Simulation summary

triclinic Hf7SiO16 in No. 2 was studied in r2SCAN, where its compression modulus equals 164 GPa.
Within MACE-MPA-0 (machine-learned potential), trigonal Al3BN2P2 in No. 156 is found to have a compression modulus of 118 GPa.
tetragonal AlCuGeSe4 in No. 82 was studied in r2SCAN shifted to the HSE06 gap, where its ordinary refractive index at 589 nm equals 3.38 and its index of refraction along c at a wavelength of 589 nm equals 3.17.
rhodochrosite (MnCO3) was studied in PBE, where its spin moment at the Mn site equals 4.20 μ_B. Experiment gives it an ordered moment of 5 μB (calcite, for Mn).
alpha-NaFeO2-type HfSrN2 in No. 166 was studied in HSE06 + SOC, where its Seebeck coefficient Sa of the undoped material at 600 K equals -235 μV/K, its Seebeck coefficient Sa of the undoped material at 900 K equals -214 μV/K, its intrinsic Seebeck coefficient along the c axis at 600 K equals -689 μV/K and its intrinsic Seebeck coefficient along the c axis at 900 K equals -498 μV/K.
tetragonal Ir6MoTa in No. 123 was studied in r2SCAN, where its electric field gradient Vzz at Ta equals -0.69 ×10²¹ V/m², its asymmetry parameter η of the Ta EFG tensor equals 0.00, its size of the Ta NMR quadrupolar coupling CQ equals 52.9 MHz, its highest Ta NQR frequency equals 11.3 MHz, its electric field gradient Vzz at Mo equals 0.28 ×10²¹ V/m² and its asymmetry parameter η of the Mo EFG tensor equals 0.00.
Within r2SCAN, tetragonal Pt5YCa4 in No. 123 is found to have a formation energy from the elements of -1.02 eV/atom.
Within r2SCAN, rhombohedral BiBaO3 (shear strain of +3.38% between the [1-100] and [0001] directions) (remark: doubtful: the cells may differ in a second way, such as a distortion that only some of them made, so their differences needn't come from the stated change) is found to have a lowest zone-centre optic mode frequency (negative when imaginary) of 41.10 cm⁻¹.
Within HSE06+D3, SO2 in Aea2 (at 0.5 GPa) is found to have an average volume per atom of 17.9 Å^3/atom. In experiments on SO2 (Aea2) at ambient pressure, the volume is 18.45 Å³/atom (143 K, diffraction).
Within r2SCAN+rVV10 with HSE06 band edges, a tetragonal RbAlF4 (001)/triclinic HfZrO4 (001) [baddeleyite (001)] stack is found to have a valence band step from the substrate to the film of 0.04 eV and a conduction band step from the substrate to the film of 4.33 eV.
monoclinic NpAgK2Cl8 in No. 10 was studied in r2SCAN+U, where its energy above the convex hull equals 69 meV/atom and its calculated density equals 3.13 g/cm3.
Within r2SCAN + SOC, triclinic Na2Nb4O19Se4 in No. 2 is found to have a valence-band spin splitting of 0.00 meV, a k-linear spin-splitting coefficient of the valence band of 0.00 eV Å, a spin splitting ΔCB of 0.00 meV and a spin-splitting parameter α of the conduction band of 0.00 eV Å.
Within r2SCAN + SOC, cubic antiperovskite Sr3PN (remark: The undoped crystal's own electrons and holes change the coefficient by 10 μV/K or more up to 10¹⁸ per cm³ at 900 K, and the second set's often at heavier doping and lower temperature too. Those values hang on the gap, and on giving electrons and holes the same relaxation time. r2SCAN usually makes a gap too narrow. HSE06 gives these bands a gap of 1.29 eV) is found to have an undoped Seebeck coefficient at 600 K in the density-of-states scattering model of -416 μV/K and an undoped Seebeck coefficient at 900 K in the density-of-states scattering model of -319 μV/K.
Within r2SCAN+rVV10, trigonal Ga2Mn2S5 in No. 164 (AFM, alternating (11-20) planes) is found to have an average volume per atom of 19.8 Å^3/atom.
a B1 MgO (100)/rhombohedral CuGaO2 (01-12) stack was studied in r2SCAN+rVV10 with HSE06 band edges, where its valence band step from the substrate to the film equals -2.13 eV and its conduction band step from the substrate to the film equals 2.12 eV.
LaYAu2Bi4 in P4mm was studied in r2SCAN+rVV10, where its Im ε_inter at ħω = 3 eV equals 14 and its Im ε_inter at ħω = 5 eV equals 6.6.
Ca2Nb2O7 in Cmcm was studied in r2SCAN, where its magnetic moment equals 0.00 μ_B/atom.
tetragonal Nb2AcCsO7 in No. 123 was studied in r2SCAN, where its E(VB) − E(VB−1) equals 0.00 eV.
Within r2SCAN, Sc4Hf3ZrN8 in R-3m is found to have a density of states at the Fermi level with spin-orbit coupling of 0.23 per eV per atom and an E_coh (SOC) of 6.98 eV/atom.
Within r2SCAN, Ce2O(AsO4)2 in Cmce is found to have an E(VB) − E(VB−1) of 0.00 eV.
Within r2SCAN with HSE06 band edges, a substitutional fluorine impurity at the oxygen site in rhombohedral NbLaCa2O6 in No. 146 (Wyckoff site 9b, x = 0.07, y = 0.67, z = 0.28) (remark: further charges may be stable) is found to have a number of unpaired electrons per defect of charge +1 of 0.00 and a number of unpaired electrons per defect of charge 0 of 1.
Within r2SCAN, orthorhombic CuNi2Hf3 in No. 65 is found to have a bare plasma frequency ωpl of 4.79 eV, a square root of the mean-square Fermi velocity of 3.99 ×10⁵ m/s, a ρλ of 8.93 ×10⁻¹⁶ Ω m², a ħω_p,min of 4.52 eV, a maximum plasma energy ħω_p of 5.25 eV and a resistivity–mean free path product along the best axis of 7.46 ×10⁻¹⁶ Ω m².
Within r2SCAN, orthorhombic Cu3SbS3 in No. 19 is found to have a c-axis hole effective mass of 0.97 mₑ, a hole effective mass along a of 1.4 mₑ and a hole effective mass along b of 4.2 mₑ.
Within r2SCAN, tetragonal Al2Mg2Ca in No. 139 is found to have a CIELAB lightness L* of 80, an a* of 9, a b* value of -1 and a chroma in the CIE L*a*b* colour space of 9.
Within r2SCAN+U, monoclinic FeBaF5 in No. 14 is found to have a mean on-site interatomic force constant (IFC) for Ba of 98 N/m, a mean on-site interatomic force constant (IFC) for Fe of 345 N/m and a mean on-site interatomic force constant (IFC) for F of 105 N/m.
monoclinic AgLaGeTe3 in No. 11 was studied in r2SCAN+rVV10, where its highest lattice vibrational frequency equals 167 cm⁻¹, its highest zone-center longitudinal optical phonon frequency equals 167 cm⁻¹, its average phonon frequency equals 95 cm⁻¹, its Debye temperature θD from the average phonon frequency equals 181 K, its largest gap in the vibrational density of states (VDOS) equals 0 cm⁻¹ and its zero-point vibrational energy (ZPVE) equals 17.6 meV/atom.
Within r2SCAN+rVV10 with HSE06 band edges, a silicon vacancy in monoclinic HgCu2SiTe3Se in No. 8 (in the growth limit that most favours this defect) (remark: further charges may be stable) is found to have a formation energy at the VBM for charge state +2 of 1.74 eV, a formation energy at the VBM for charge state +1 of 2.29 eV, a formation energy at the VBM for charge state 0 of 1.85 eV, a formation energy at the VBM for charge state -1 of 2.65 eV and a formation energy at the VBM for charge state -3 of 3.81 eV.
Pt3As2 in Ibam was studied in r2SCAN, where its unscreened Drude plasma frequency ħω_p equals 3.70 eV, its smallest principal value of unscreened ħω_p equals 3.32 eV, its lowest bulk plasmon energy equals 19.45 eV, its plasmonic quality factor −ε1/ε2 at 633 nm equals 0.22, its total solar absorptance of an opaque surface equals 41 % and its luminous transmittance T_lum for a 10 nm thin film equals 25 %.
La2Zn4InAl3 in P-4m2 was studied in r2SCAN, where its size of the In NMR quadrupolar coupling CQ equals 171 MHz and its highest In NQR frequency equals 28.4 MHz.
Within r2SCAN, cubic RhRuHfMg in No. 216 is found to have a CIELAB lightness L* of 72, an a* of 12, a b* value of 2 and a chroma in the CIE L*a*b* colour space of 12.
orthorhombic Ti4SiN2 in No. 63 was studied in r2SCAN, where its magnetic moment equals 0.00 μ_B/atom.
BaCaPt8B2 in P6/mmm was studied in r2SCAN, where its size of the Ca NMR quadrupolar coupling CQ equals 2.59 MHz, its highest Ca NQR frequency equals 0.555 MHz and its asymmetry parameter η of the B EFG tensor equals 0.00.